Reported measurements

Experiments find that Cs2KNiF6 (Fm-3m, 40 atoms per cell, powder) has a conventional cell volume of 712 Å³.
Experiment gives CdP2 (I4122, 12 atoms per cell, X-ray diffraction) a conventional cell volume of 263 Å³.
Experiment gives AgSbTe2 (R-3m, hexagonal axes, Z = 3, neutron powder diffraction) a conventional cell volume of 337 Å³.
Experiment gives W5Ge3 (D8m W5Si3-type, I4/mcm, Z = 4, high-pressure synthesised phase) a conventional cell volume of 474 Å³.
Experiments find that NaBrO3 (P213, Z = 4, gamma-irradiated to 22.49 Mrad, X-ray symmetric focusing camera) has a conventional cell volume of 302 Å³.
Experiments find that Sc2Cl2C (1T, P-3m1, Z = 1) has a conventional cell volume of 89 Å³.
Experiments find that Cu2CdSnSe4 (I-42m, 16 atoms per cell, 295 K, powder XRD) has a conventional cell volume of 386 Å³.
Experiments find that K2CeN6O18 (P21/c, Z = 2, 293 K, diffraction) has a conventional cell volume of 701 Å³.
Experiment gives NaSn2 (C2/m, 48 atoms per cell, 150 K, diffraction) a conventional cell volume of 1390 Å³.
Experiments find that C28H16F6PS4 (P-421c, Z = 2, 298 K, diffraction) has a conventional cell volume of 1190 Å³.
Experiment gives Tm5Pd2In4 (Pbam, Z = 2, 295 K, powder XRD) a conventional cell volume of 509 Å³.
Experiments find that ZnAl2S4 (spinel, Fd-3m, 56 atoms per cell, low-temperature form) has a conventional cell volume of 996 Å³.
Experiment gives CuC2N3 (Cmcm, 24 atoms per cell, 293 K, powder X-ray diffraction) a conventional cell volume of 332 Å³.
Experiments find that Zr2Se (Pnnm, Z = 12, diffraction) has a conventional cell volume of 717 Å³.
Experiment gives Cu3SbSe3 (Pnma, 28 atoms per cell, powder, X-ray diffraction) a conventional cell volume of 578 Å³.
Experiments find that PuNi2 (Cu2Mg type, Fd-3m, Z = 8, X-ray diffraction) has a conventional cell volume of 367 Å³.
Experiments find that CaSn(BO3)2 (nordenskiöldine, dolomite type, R-3, hexagonal axes, 30 atoms per cell, X-ray powder diffraction) has a conventional cell volume of 326 Å³.
Experiment gives BaZnC2N4 (Pbca, Z = 8, 293 K, diffraction) a conventional cell volume of 990 Å³.
Experiments find that EuGa3Cu (I4mm, Z = 2, 293 K, diffraction) has a conventional cell volume of 194 Å³.
Experiment gives AsF5 (P63/mmc, 12 atoms per cell, diffraction) a conventional cell volume of 185 Å³.
Experiment gives YSbPt (F-43m, 12 atoms per cell, diffraction) a conventional cell volume of 277 Å³.
Experiments find that NdOF (Pnma, Z = 4, single crystal, single-crystal X-ray diffraction) has a conventional cell volume of 169 Å³.
Experiments find that MnO2 (pyrolusite, P42/mnm, Z = 2, 298 K, X-ray diffraction) has a conventional cell volume of 55 Å³.
Experiment gives LaZn13 (NaZn13 type, Fm-3c, Z = 8, La-rich phase boundary) a conventional cell volume of 1760 Å³.